| compound | symmetry | case | functional | remark | result | expt. |
|---|---|---|---|---|---|---|
| BiIn₃Te₂ | P3̄m1 | (011̄3) face | r²SCAN+rVV10 | - | electron work function 4.27 eV | - |
| MgSn(BO₃)₂ | R3̄ | - | DFT (r2SCAN) | - | E above hull 0.0 meV per atom; cohesive energy Ec 5.95 eV/atom; crystal density 4.51 g/cm³; formation energy per atom including spin-orbit coupling -2.513 eV/atom | - |
| Mg2ZnO3 | I4/mmm | at 16 GPa | DFT (PBEsol) | - | lowest optical phonon frequency at Γ (imaginary shown as negative) 167.9 cm^-1; mean phonon thermal conductivity κph at a temperature of 300 K 36.38 W m⁻¹ K⁻¹; phonon thermal conductivity perpendicular to the c-axis at 300 K 41.78 W m⁻¹ K⁻¹; direction-averaged lattice contribution to the thermal conductivity at 300 K with every element isotopically pure 38.48 W m⁻¹ K⁻¹ | - |
| LaFe2P2 | I4/mmm | at 6 GPa | r²SCAN+SOC | - | calculated Eg 0.00 eV | LaFe2P2 (I4/mmm) at ambient pressure: band gap 0 eV (a metal, no gap) |
| Y₁₂Cu₆Bi | Im3̄ | - | DFT (r2SCAN) | - | electron count per formula unit in the interstitial region 0.91 | - |
| ordered Hf₀.₅Zr₀.₅P | P6₃mc | - | DFT (r2SCAN) | - | interband part of Im ε(ω) at a photon energy of 0.5 eV 47; interband part of Im ε(ω) at a photon energy of 0.75 eV 39; interband part of Im ε(ω) at a photon energy of 1 eV 33; interband part of Im ε(ω) at a photon energy of 1.25 eV 30; interband part of Im ε(ω) at a photon energy of 1.5 eV 26; interband part of Im ε(ω) at a photon energy of 2 eV 19 | - |
| HfN (100)/WSSe monolayer (S side down) contact | - | - | r²SCAN+rVV10 | - | unrelaxed work of separation W_sep 1.381 J m-2; height of the monolayer above the substrate surface 2.815 Å; work function Φ of the contact 2.245 eV; vacuum level with the sheet relative to that without it 1.572 eV | - |
| Nb₉O₂₁(PO₄) | I4̄ | substitutional N impurity at the O site, 8g site at (0.05, 0.12, -0.0) | r²SCAN with HSE06 band edges | By its imaginary polar vibration the perfect crystal would distort at 0 K, and these numbers are for the undistorted form | number of unpaired electrons in the +3 charge state 0.00; number of unpaired electrons in the +2 charge state 1; number of unpaired electrons in the +1 charge state 0.00; number of unpaired electrons in the -1 charge state 0.00 | - |
| BaMn3Fe3O11 | Cmcm | - | r²SCAN+U | - | Vzz at the Ba nucleus -9.21 ×10²¹ V/m²; EFG asymmetry (Ba) 0.09; absolute value of eQV_zz/h at the barium nucleus 52.6 MHz; highest-frequency Ba NQR line 26.3 MHz | - |
| α-Tb₂S₃ | - | substitutional N impurity at the S site, 4c lattice site at (0.12, 0.25, 0.94) in reduced coordinates | hybrid DFT (HSE06) | 4f levels left out | trap level Et − Ev (+1/−1) 0.95 eV; trap depth Ec − Et (+1/−1) 0.38 eV | - |
| CsSr₂AtO₆ | R3 | - | hybrid DFT (HSE06) | - | calculated Eg 2.84 eV | - |
| CaTlO6I | P312 | - | HSE06+BSE | - | binding energy Eb of the lowest-energy direct exciton 0.750 eV; 589 nm refractive index with excitonic contributions included 2.082 | - |
| GaNbO4 | I41md | - | DFT (r2SCAN) | - | Vzz at the Ga nucleus -1.65 ×10²¹ V/m²; EFG asymmetry (Ga) 0.75; absolute value of eQV_zz/h at the gallium nucleus 6.81 MHz; highest-frequency Ga NQR line 3.71 MHz; Vzz at the Nb nucleus 4.24 ×10²¹ V/m²; EFG asymmetry (Nb) 0.83 | - |
| Sc₃O₃(AsO₄) | R3m | - | DFT (r2SCAN) | - | E above hull 61 meV per atom; cohesive energy Ec 6.21 eV/atom; crystal density 3.57 g/cm³ | - |
| Ag₅ScF₈ | C2 | - | r²SCAN + spin-orbit coupling | The undoped crystal's own electrons and holes change the coefficient by 10 μV/K or more up to 10¹⁹ per cm³ at 900 K, and the second set's often at heavier doping and lower temperature too. Those values, of which some even have their sign reversed, hang on the gap, and on giving electrons and holes the same relaxation time. r2SCAN usually makes a gap too narrow. HSE06 gives these bands a gap of 2.71 eV; The holes are so heavy that they may hop rather than move in bands, which the calculation assumes | ratio of electrical conductivity to relaxation time at 900 K without doping 0.0071 ×10¹⁸ per Ω m s | - |
| Nb3V3B4 | Amm2 | - | DFT (r2SCAN) | - | ρλ along the worst axis 17.1 ×10⁻¹⁶ Ω m² | - |